Simulation summary

Task: estimate the r²SCAN+rVV10 result for inverse perovskite SnNd3N.
Answer: volume 24.7 Å³/atom

Task: estimate the r²SCAN+U result for Tl4Mg3MnF12 (space group Im-3m).
Answer: volume 14.0 Å³/atom

Q: What does r²SCAN give for ZnAu2Mg3Y3 (space group #189)?
A: The volume is 22.6 Å³/atom.

Task: estimate the BEEF-vdW result for Nb2Cs3AsSe11 (space group #9).
Answer: volume 35.0 Å³/atom
As measured, it has a volume of 31.08 Å³/atom (diffraction).